[hybrid DFT (HSE06)] GaPSe₂S₂ [P222, no. 16]: calculated direct gap Eg^dir = 2.66 eV
[DFT (r2SCAN)] LuCuSe₂ [P2/m, no. 10]: calculated direct gap Eg^dir = 1.41 eV
[hybrid DFT (HSE06)] BaNb2N4 [Cc]: calculated direct gap Eg^dir = 3.28 eV, calculated band gap including spin-orbit coupling = 3.16 eV
[r2SCAN+rVV10] KHg₂InSe₄ [I222, no. 23]: calculated direct gap Eg^dir = 1.75 eV, calculated band gap including spin-orbit coupling = 1.51 eV
[hybrid DFT (HSE06)] spinel Ag₂MoO₄: calculated direct gap Eg^dir = 3.65 eV [experiment: optical gap = 3.38 eV (the highest of five samples, the lowest being 3.30 eV, at an unstated temperature, by diffuse reflectance, on a powder)]
[hybrid DFT (HSE06)] SrCa2V2O8 [R-3]: calculated direct gap Eg^dir = 5.39 eV, calculated band gap including spin-orbit coupling = 5.32 eV
[hybrid DFT (HSE06)] CaTiN₂ [Pmmn, no. 59]: calculated direct gap Eg^dir = 1.84 eV, calculated band gap including spin-orbit coupling = 1.84 eV
[DFT (r2SCAN)] Fr₃RbTe₂O₈ [P3̄m1, no. 164]: calculated direct gap Eg^dir = 3.60 eV, calculated band gap including spin-orbit coupling = 3.55 eV, calculated lowest direct energy gap with spin–orbit effects = 3.55 eV
[hybrid DFT (HSE06)] Na₂HfWO₆ [R3̄, no. 148]: calculated direct gap Eg^dir = 3.91 eV, calculated band gap including spin-orbit coupling = 3.78 eV
[r2SCAN+rVV10] NHS₇ [Pnma, no. 62]: calculated direct gap Eg^dir = 2.81 eV
[hybrid DFT (HSE06)] C₁₂H₁₅ClO₃ [P2₁, no. 4]: calculated direct gap Eg^dir = 5.37 eV, calculated band gap including spin-orbit coupling = 5.37 eV
[hybrid DFT (HSE06)] Y₆ReO₁₂ [R3̄, no. 148]: calculated direct gap Eg^dir = 1.66 eV
[hybrid DFT (HSE06)] NbV₃O₈ [Amm2, no. 38]: calculated direct gap Eg^dir = 2.07 eV, calculated band gap including spin-orbit coupling = 1.97 eV, theoretical density = 4.97 g/cc, energy relative to the most stable decomposition products = 27 meV per atom
[hybrid DFT (HSE06)] Cu3Mo2O8(OH)2 [P21/c]: calculated direct gap Eg^dir = 3.87 eV
[r2SCAN+rVV10] FrGeH₃ [Pmn2₁, no. 31]: calculated direct gap Eg^dir = 2.17 eV, calculated band gap including spin-orbit coupling = 2.16 eV, calculated lowest direct energy gap with spin–orbit effects = 2.16 eV
[hybrid DFT (HSE06)] KCaMnBr5 [C2/c]: calculated direct gap Eg^dir = 5.21 eV
[hybrid DFT (HSE06)] YbBO₃ [R3̄c, no. 167]: calculated direct gap Eg^dir = 4.59 eV
[hybrid DFT (HSE06)] GdTbCu₂O₂Te₂ [P4mm, no. 99] (remark: 4f levels left out): calculated direct gap Eg^dir = 2.18 eV, calculated band gap including spin-orbit coupling = 1.96 eV
[hybrid DFT (HSE06)] NaYZnCl₆ [P3̄1c, no. 163]: calculated direct gap Eg^dir = 5.95 eV, calculated band gap including spin-orbit coupling = 5.93 eV
[hybrid DFT (HSE06)] C₁₇H₁₆ClNO₂ [P1̄, no. 2]: calculated direct gap Eg^dir = 3.66 eV, calculated band gap including spin-orbit coupling = 3.63 eV
[QSGW with the vertex] KAsSe₂ [Cc, no. 9], after r2SCAN+rVV10 structural relaxation: calculated direct gap Eg^dir = 3.12 eV
[r2SCAN+rVV10] C₅H₄O₃ [P2₁/c, no. 14]: calculated direct gap Eg^dir = 3.77 eV
[hybrid DFT (HSE06)] Pb₈Y₆OF₃₂ [R3̄, no. 148]: calculated direct gap Eg^dir = 5.62 eV, calculated band gap including spin-orbit coupling = 5.03 eV, calculated lowest direct energy gap with spin–orbit effects = 5.06 eV
[r2SCAN+U] NiMnRuO₄ [Imma, no. 74]: calculated direct gap Eg^dir = 0.34 eV